Simulation summary

Q: What does r²SCAN give for orthorhombic Mo3W in Immm, No. 71?
A: The energy above hull (E_hull) is 2 meV/atom, the cohesion energy is 6.22 eV/atom, the N(E_F) is 0.50 per eV per atom, the unrenormalized Sommerfeld coefficient γ_0 is 4.68 mJ/(mol K²), the density is 12.46 g/cm^3 and the formation energy with SOC is 0.004 eV/atom.

Task: estimate the r²SCAN result for SrPt2Si2 in P4/nmm.
Answer: energy above hull (E_hull) 29 meV/atom, cohesion energy 5.47 eV/atom, N(E_F) 0.41 per eV per atom, unrenormalized Sommerfeld coefficient γ_0 4.85 mJ/(mol K²), density 9.68 g/cm^3 and formation energy with SOC -0.961 eV/atom

Task: estimate the r²SCAN result for rhombohedral Ti4C3O in R-3m, No. 166.
Answer: energy above hull (E_hull) 31 meV/atom, cohesion energy 7.02 eV/atom, N(E_F) 0.35 per eV per atom, unrenormalized Sommerfeld coefficient γ_0 6.72 mJ/(mol K²) and density 5.00 g/cm^3

Task: estimate the r²SCAN result for orthorhombic Ni2Sr2GeN in Immm, No. 71.
Answer: energy above hull (E_hull) 6 meV/atom, cohesion energy 4.19 eV/atom, N(E_F) 0.49 per eV per atom, unrenormalized Sommerfeld coefficient γ_0 6.96 mJ/(mol K²) and density 5.48 g/cm^3

Task: estimate the r²SCAN result for orthorhombic Au2Pt2La7 in Imm2, No. 44.
Answer: energy above hull (E_hull) 43 meV/atom, cohesion energy 4.96 eV/atom, N(E_F) 0.95 per eV per atom, unrenormalized Sommerfeld coefficient γ_0 24.6 mJ/(mol K²), density 8.66 g/cm^3 and formation energy with SOC -0.800 eV/atom

Q: What does r²SCAN give for hexagonal In3Mn2Zr3 in P-62m, No. 189?
A: The energy above hull (E_hull) is 48 meV/atom, the cohesion energy is 4.12 eV/atom, the N(E_F) is 0.46 per eV per atom, the unrenormalized Sommerfeld coefficient γ_0 is 8.72 mJ/(mol K²) and the density is 7.42 g/cm^3.

Q: What does r²SCAN give for hexagonal Hf5La in P-62m, No. 189?
A: The energy above hull (E_hull) is 160 meV/atom, the cohesion energy is 5.80 eV/atom, the N(E_F) is 0.86 per eV per atom, the unrenormalized Sommerfeld coefficient γ_0 is 12.12 mJ/(mol K²), the density is 11.76 g/cm^3 and the formation energy with SOC is 0.162 eV/atom.

Q: What does r²SCAN give for monoclinic Ag3PtCa4 in Pm, No. 6?
A: The energy above hull (E_hull) is 0.0 meV/atom, the cohesion energy is 3.32 eV/atom, the N(E_F) is 0.45 per eV per atom, the unrenormalized Sommerfeld coefficient γ_0 is 8.40 mJ/(mol K²), the density is 5.52 g/cm^3 and the formation energy with SOC is -0.476 eV/atom.

Task: estimate the r²SCAN result for monoclinic dichromium boride (Cr2B) in C2/m, No. 12.
Answer: energy above hull (E_hull) 115 meV/atom, cohesion energy 4.56 eV/atom, N(E_F) 0.65 per eV per atom, unrenormalized Sommerfeld coefficient γ_0 4.59 mJ/(mol K²) and density 6.81 g/cm^3
In the lab, Cr2B (Fddd) shows a Sommerfeld coefficient of 11.1 mJ/(mol K²) (from 2 to 10 K, from the heat capacity, on a polycrystal). In the lab, Cr2B (phase not stated) shows a density of 6.57 g/cm³ (X-ray density).

Task: estimate the r²SCAN result for tetragonal Al3Ru4Cr in I4/mmm, No. 139.
Answer: energy above hull (E_hull) 9 meV/atom, cohesion energy 5.47 eV/atom, N(E_F) 0.45 per eV per atom, unrenormalized Sommerfeld coefficient γ_0 8.56 mJ/(mol K²) and density 8.52 g/cm^3

Task: estimate the r²SCAN result for monoclinic AuPd8Te2 in C2/m, No. 12.
Answer: energy above hull (E_hull) 9 meV/atom, cohesion energy 3.92 eV/atom, N(E_F) 0.47 per eV per atom, unrenormalized Sommerfeld coefficient γ_0 12.1 mJ/(mol K²), density 11.65 g/cm^3 and formation energy with SOC -0.212 eV/atom

Task: estimate the r²SCAN result for tetragonal Mn2TmGe2 in I4/mmm, No. 139.
Answer: energy above hull (E_hull) 0.0 meV/atom, N(E_F) 0.52 per eV per atom, unrenormalized Sommerfeld coefficient γ_0 6.10 mJ/(mol K²), density 7.99 g/cm^3 and total magnetic moment μ_tot excluding 4f electrons 0.00 μB per formula unit